First-principles data

r2SCAN gives C54 titanium disilicide (No. 70) (uniaxial [010] strain of -1.5%) a mean density of states in a window of roughly ±0.2 eV centred on EF of 0.336 states/eV per atom, an unscreened plasma energy averaged over polarisation directions of 5.399 eV and a ρ0λ averaged over transport directions of 11.96 10⁻¹⁶ Ω m². In the lab, unstrained TiSi2 (Fddd) shows a plasma energy of 4.2 eV (Drude fit to optical constants).